NiWP₂ (P6₃/mmc) by r2SCAN => absorption of a small sphere in water (400 to 700 nm) 10 μm²/μm³, absorption of a small sphere in water (700 to 1350 nm) 5.5 μm²/μm³
Ni₄YB₂ (P4₂/mnm) by r2SCAN => permittivity at 633 nm (ε1) -7.6, permittivity at 633 nm (ε2) 21
VLi₇As₄ (P4₂/nmc) by r2SCAN => binding energy of a hydrogen-like donor 133.3 meV, orbital radius of a hydrogen-like donor 4.23 Å, static permittivity that screens a point charge 13.0
ZrOTe (P4/nmm) by r²SCAN+rVV10 => distance to the next valence band 0.00 eV
Al₄YZn (Immm) by PBEsol => longitudinal speed of sound in a polycrystal 5.621 km/s, transverse speed of sound in a polycrystal 3.034 km/s, elastic Debye temperature 381.6 K
magnesium monoxide (MgO), gold in an interstitial position (Auᵢ) by r²SCAN with HSE06 band edges (remark: further charges may be stable) => transition level above valence band (+3/+2) 0.83 eV, transition level below conduction band (+3/+2) 5.71 eV, transition level above valence band (+2/+1) 1.13 eV, transition level below conduction band (+2/+1) 5.41 eV, transition level above valence band (+1/0) 5.19 eV, transition level below conduction band (+1/0) 1.35 eV
CuCr₃P₄O₁₆ (Pm) by r²SCAN+U => elastic constant (C11) 171 GPa, elastic constant (C12) 32.3 GPa, elastic constant (C13) 57.4 GPa, elastic constant (C22) 180 GPa, elastic constant (C23) 23.2 GPa, elastic constant (C33) 182 GPa
HgCdBe₂Se₄ (I4̄2m) by PBEsol => density 6.060 g/cm³, mean distance to the nearest neighbour 2.359 Å, lattice constant a 5.507 Å, lattice constant c 11.69 Å, mean distance from the Be site to its 4 nearest neighbours 2.273 Å
KRbSb₂S₄ (C2) by r²SCAN+rVV10 shifted to the HSE06 gap => calculated onset above band gap 0.20 eV, onset of direct absorption at 10 per μm 3.09 eV, direct absorption at 589 nm 0.00 per μm, efficiency of an ideal solar cell 0.5 μm thick by direct absorption 11.1 %
GaZn₂NiSr (P4/mmm) by r2SCAN => formation energy -0.3 eV/atom
TiLi₂Ag₂S₄ (I4̄2m) by WC => volume 20 Å³/atom
barium fluorogermanate (BaGeF₆) (R3̄m) by r2SCAN => volume 14 Å³/atom; vs experiment: volume 13.63 Å³/atom (diffraction)
SrEuCl4 (P4/mmm) by r²SCAN+rVV10 => nearest neighbours (Eu–Cl) 2.99 Å, nearest neighbours (Sr–Cl) 3.00 Å
AuInGa3 (P21/m) by r2SCAN => states at Fermi level with spin-orbit coupling 0.35 per eV per atom
ScHo₆Se₈ (Fm3̄m) by r2SCAN => bulk modulus 79 GPa
AuSr₈As₅ (I4̄) by r²SCAN+rVV10 => electron mass (in the ab plane) 4.0 m_e, electron mass (along c) 1.5 m_e